Ti3Pt2Zn (Pmma), V substituting for Ti (next to 4 Pt, 4 Ti and 4 Zn), 1 in 12 by PBEsol → cell parameter a 13.45 Å, unit cell dimension b 2.785 Å, cell length c 4.740 Å, ⟨d⟩ from the doped site to its 12 NNs 2.730 Å, lattice volume change on a per-atom basis -0.709 %
Tl4SSe (C2/m), -1.6% biaxial strain in the (010) plane by r2SCAN+rVV10 → cell parameter a 13.44 Å, unit cell dimension b 4.372 Å, cell length c 7.353 Å, ρ 8.524 g/cm³, average nearest-neighbor distance ⟨d_NN⟩ 2.920 Å, minimum distance from S to its nearest neighbors 2.874 Å
LiF (Fm-3m) by AM05 → cell parameter a 4.039 Å; vs lab value: a = 4.028 Å (single crystal, equal to 2d of 200 planes)
tetragonal TiMo₇ (P4/mmm) by r²SCAN → cell parameter a 4.454 Å, cell length c 6.318 Å, ρ 9.533 g/cm³, average nearest-neighbor distance ⟨d_NN⟩ 2.728 Å
BaNd2Ti3O10 (P21/m) by r²SCAN (remark: it relaxed far from the starting structure) → cell parameter a 7.693 Å, unit cell dimension b 7.621 Å, cell length c 14.477 Å, β 97.60 degrees
tetragonal CuNb₂O₆ (P4₂/mnm) by HSE06 → cell parameter a 4.775 Å, cell length c 8.961 Å, ρ 5.612 g/cm³, average nearest-neighbor distance ⟨d_NN⟩ 1.972 Å; vs lab value: CuNb2O6 (phase not stated): density 5.6 g/cm³
half-Heusler YNiSb by PBE → cell parameter a 6.363 Å; vs lab value: a = 6.312 Å (diffraction)
triclinic V₂AgO₆ (P-1), P = 2 GPa by PBEsol → cell parameter a 3.584 Å, unit cell dimension b 4.956 Å, cell length c 6.558 Å, ρ 5.046 g/cm³, average nearest-neighbor distance ⟨d_NN⟩ 1.769 Å, minimum distance from O to its nearest neighbors 1.672 Å
cubic MgAu₂Sn (Fm-3m) by r²SCAN → cell parameter a 6.768 Å, ρ 11.51 g/cm³, average nearest-neighbor distance ⟨d_NN⟩ 2.931 Å
monoclinic La₂Fe₂Al₂C (C2/m) by r²SCAN → cell parameter a 11.33 Å, unit cell dimension b 4.172 Å, cell length c 7.458 Å, ρ 5.669 g/cm³, average nearest-neighbor distance ⟨d_NN⟩ 2.227 Å, lattice angle β of the conventional cell 130.8 degrees
PtTa₂Se₆, two-dimensional crystal by r²SCAN → cell parameter a 3.401 Å, unit cell dimension b 19.05 Å, geometric thickness (center to center of the outermost atoms) 3.868 Å
orthorhombic Cd₃ZnSe₂Te₂ (Amm2) by r²SCAN → cell parameter a 4.392 Å, unit cell dimension b 8.863 Å, cell length c 12.45 Å, ρ 5.591 g/cm³, average nearest-neighbor distance ⟨d_NN⟩ 2.629 Å
Heusler MnNi₂Sb by PBEsol → cell parameter a 5.970 Å, ρ 9.178 g/cm³, average nearest-neighbor distance ⟨d_NN⟩ 2.585 Å; vs lab value: a = 6 Å (diffraction)
rhombohedral Al₇P₅As₂ (R3m), point defect Ge_As (site 1 of 2), substituted fraction x = 1/8 by r²SCAN → cell parameter a 3.909 Å, cell length c 67.39 Å, ⟨d⟩ from the doped site to its 4 NNs 2.450 Å, lattice volume change on a per-atom basis 0.152 %
Ru2AgCu5 (P3m1) by r²SCAN → cell parameter a 2.631 Å, cell length c 17.29 Å, ρ 10.06 g/cm³, average nearest-neighbor distance ⟨d_NN⟩ 2.567 Å, minimum distance from Ru to its nearest neighbors 2.624 Å, longest Ru bond length in the first coordination shell 2.915 Å
PS3F (Pc), +1.2% biaxial strain in the (100) plane by HSE06+D3 → cell parameter a 5.963 Å, unit cell dimension b 6.598 Å, cell length c 7.183 Å, ρ 1.992 g/cm³, average nearest-neighbor distance ⟨d_NN⟩ 1.816 Å, minimum distance from S to its nearest neighbors 1.888 Å